DFT results

* CaZn2In in P4/mmm, no. 123: r2SCAN (remark: doubtful) ⟨vF⟩ 8.652 10⁵ m/s
* LiCu3 in Pm-3m: mBEEF (remark: doubtful) ⟨vF⟩ 7.855 10⁵ m/s
* Co2FeSi in Fm-3m, +5.4% shear strain between [001] and [110]: PBEsol ⟨vF⟩ 2.102 10⁵ m/s, spin polarization near the Fermi level -69.39 %, largest local magnetic moment (spin contribution) 2.664 Bohr magnetons, E_strain 14.31 meV atom⁻¹, shearing stress (τ) 7.814 GPa; vs expt.: unstrained Co2FeSi (L2_1 full Heusler, Fm-3m): ordered moment 2.6 μB (for Fe, 300 K, XMCD at L2)
* TlAs in P4/nmm, no. 129: rev-vdW-DF2 ⟨vF⟩ 5.943 10⁵ m/s